Simulation summary

V2Ga5 (P4/mbm) by DFT-r2SCAN => V 3d PDOS at E_F (states/eV/V atom) 0.35, Ga 4s PDOS at E_F (states/eV/Ga atom) 0.012, Ga 4p PDOS at E_F (states/eV/Ga atom) 0.11
Ga2ZnGeO6 (R3) by DFT-r2SCAN => minimum optical phonon frequency ω_min at the Γ point (imaginary modes negative) 125.3 cm-1
C12H17ClN3O6 (Fdd2) by r2SCAN+rVV10 => EFG tensor eigenvalue V_zz for Cl 0.62 ×10²¹ V/m², η_Q(Cl) 0.99, size of the Cl NMR quadrupolar coupling C_Q 1.22 MHz, maximum chlorine nuclear quadrupole resonance (NQR) frequency 0.701 MHz
Ba-Ir compound BaIr (P63/mmc) by DFT-PBEsol (remark: doubtful) => ab-plane ρ × λ 68.68 10⁻¹⁶ Ω m²
Ga6NPAs4 (Cm), neutral As-site vacancy (V_As) (site 2 of 4), 36 atoms/cell by DFT-HSE06 => calculated largest spacing between adjacent energy levels near the Fermi level 0.586 eV, calculated occupied-unoccupied gap 0.000 eV
glassy Sc2O3, Na interstitial defect (Na_i) by DFT-HSE06 (remark: this method failed its lab check; a learned potential made the glass; the carrier often lies away from the defect) => site-to-site standard deviation of the ε(+1/0) transition level relative to the valence band maximum 0.12 eV
Ta5Si3 on 6H-SiC(000-1) by DFT-r2SCAN => interface energy E_int 2.59 J/m2
YPd2SiP (I4mm) by DFT-PBEsol => formation energy from the elements -1.06 eV atom⁻¹
Ba-Sr-Pd compound BaSrPd (Imma) by DFT-r2SCAN => imaginary dielectric function ε_2 (interband only) at 0.5 eV 34, imaginary dielectric function ε_2 (interband only) at 0.75 eV 28, imaginary dielectric function ε_2 (interband only) at 1 eV 25, imaginary dielectric function ε_2 (interband only) at 1.25 eV 17, imaginary dielectric function ε_2 (interband only) at 1.5 eV 15, imaginary dielectric function ε_2 (interband only) at 2 eV 8.5
LiNiCoF6 (P42nm) by r2SCAN+U shifted to the HSE06 gap => static index of refraction (electronic only) 1.64, ε_∞ 2.68, n at 589 nm 1.69, Δn (long-wavelength limit) 0.005, 589 nm birefringence 0.011, Abbe no. 13
LaAuZn2In (I-4m2) by DFT-r2SCAN => reflectance at a wavelength of 450 nm 37 %, reflectance at a wavelength of 550 nm 56 %, reflectance at a wavelength of 633 nm 55 %, reflectance at a wavelength of 650 nm 54 %
Pm-3m SrTiO3(100) on I-42d CuAlTe2(001) by r2SCAN+rVV10 with HSE06 band edges => valence band offset of SrTiO3 with respect to CuAlTe2 0.168 eV, conduction band offset of SrTiO3 with respect to CuAlTe2 1.39 eV
gadolinium manganese carbide Gd3Mn2C6 (P63/m) by DFT-r2SCAN => EFG tensor eigenvalue V_zz for Gd 2.91 ×10²¹ V/m², η_Q(Gd) 0.35, size of the Gd NMR quadrupolar coupling C_Q 89.5 MHz, maximum gadolinium nuclear quadrupole resonance (NQR) frequency 45.6 MHz
LaB2O4Cl (P-1) by DFT-r2SCAN => volume per atom 13.6 A^3/atom; vs expt.: volume 13.53 Å³/atom (diffraction)
niobium bismuth telluride Nb5Bi2Te2 (Pmna) by r2SCAN+rVV10 => net magnetization 0.00 μB per atom
Na4In3AlSe8 (R-3m) by DFT-r2SCAN => EFG tensor eigenvalue V_zz for In 1.20 ×10²¹ V/m², η_Q(In) 0.29, size of the In NMR quadrupolar coupling C_Q 22.5 MHz, maximum indium nuclear quadrupole resonance (NQR) frequency 3.72 MHz, EFG tensor eigenvalue V_zz for Al 0.121 ×10²¹ V/m², η_Q(Al) 0.00
KHfS2F (P21/m), Al at the Hf position (Al_Hf) by r2SCAN with HSE06 band edges (remark: further charges may be stable) => ε(0/-1) − E_v 0.97 eV, E_c − ε(0/-1) 1.78 eV
Sc-Pd-Cu compound ScPdCu4 (F-43m) by DFT-r2SCAN => compression modulus 148 GPa
C8H8Br4 (P21/c), +2.25% biaxial strain in the (001) plane by r2SCAN+D3(BJ) (remark: doubtful) => electron effective mass 2.53 m0
calcium titanium oxide Ca2Ti7O16 (R-3), (2-1-13) surface, top layer 5 O, then 3 O, from the bulk band edges by DFT-r2SCAN => surface electron affinity (EA) 4.13 eV
Y-Fe-Al compound Y2Fe3Al (P63/mmc), (10-10) surface, t_film = 8.9 Å by vdW-DF2 => average DOS within approximately ±0.2 eV of the Fermi level 1.178 states/eV per atom, spin polarization ratio near the Fermi energy -32.43 %, largest on-site spin moment 2.076 μ_B
LaMnOSe2 (C2/m), at a temperature of 600 K by DFT-r2SCAN => frequency at 50% cumulative lattice thermal conductivity for 100 nm grains 65 cm-1, frequency at 90% cumulative lattice thermal conductivity for 100 nm grains 136 cm-1
potassium thallium calcium bromide K3Tl3CaBr8 (R-3m) by r2SCAN+rVV10 shifted to the HSE06 gap => ordinary refractive index at 589 nm 1.85, refractive index n_c at 589 nm 1.89
TiFeCoGa (F-43m), electrons by r2SCAN+SOC (remark: The undoped crystal's own electrons and holes change the coefficient by 10 μV/K or more up to 10²⁰ per cm³ at 300 K, up to 10²¹ at 600 K and up to 10²¹ at 900 K, and the second set's often at heavier doping and lower temperature too. Those values, of which some even have their sign reversed, hang on the gap, and on giving electrons and holes the same relaxation time. HSE06 gives these bands a gap of 1.01 eV) => thermopower S with 1e+18 carriers/cm³ at 900 K 25 μV/K, thermopower S with 1e+19 carriers/cm³ at 900 K 22 μV/K, thermopower S with 1e+20 carriers/cm³ at 900 K -6 μV/K, thermopower S with 1e+21 carriers/cm³ at 900 K -161 μV/K
KIn3S5 (R32) by an independent-particle absorption spectrum (r2SCAN+rVV10, shifted to HSE06's gap) => absorption onset (α = 1 μm⁻¹) 2.90 eV, long-wavelength birefringence in the independent-particle approximation 0.016, spread of the absorption onset energy E_onset between polarisations 0.03 eV, n(0) (IPA) 2.19, independent-particle electronic dielectric constant 4.78, calculated blueshift of the optical absorption onset from the electronic band gap 0.07 eV
barium strontium oxide BaSr5O6 (C2/m) by DFT-r2SCAN => compression modulus 89 GPa
CaMg3O4 (Cmmm), at 600 K by DFT-r2SCAN => size of cubic forces relative to harmonic forces in per cent for classical thermal motion 18, Γ_4ph as a percentage of Γ_total for heat-carrying phonons 20, percentage contribution of tunneling to thermal conductivity 13
ordered Mg0.5Zn0.5Se (P-4m2), at a temperature of 600 K by r2SCAN+rVV10 => κ_lat (a axis) 6.8 W/m·K, b-direction phonon thermal conductivity k_ph 6.8 W/m·K, lattice thermal conductivity along the c axis 6.1 W/m·K
glassy GeTeSe (atomic ratio Ge:Te:Se = 10:28:62) by r2SCAN+rVV10 (remark: a learned potential made the glass) => density 4.716 g cm⁻³, Young's modulus 15.055 GPa, mean coordination 2.287, mean bond length 2.498 Å, ΔE_form 0.008 eV atom⁻¹
barium titanium tantalum oxide Ba2TiTaO6 (Fm-3m) by PET-OMAD-S (machine-learned potential) => Voigt–Reuss–Hill shear modulus 104.4 GPa, VRH-averaged elastic modulus E 259.7 GPa, elastic modulus C11 316.4 GPa, elastic modulus C12 95.00 GPa, elastic modulus C44 100.4 GPa, Poisson's ratio (Voigt–Reuss–Hill average) 0.244
Al3TiO6 (P2/c) by DFT-r2SCAN => density 4.16 g cm⁻³, cohesive energy 6.49 eV atom⁻¹
K2LiAgSe2 (Ibam) by r2SCAN+rVV10 => E_hull 5 meV/atom, cohesive energy 3.11 eV atom⁻¹, density 3.93 g cm⁻³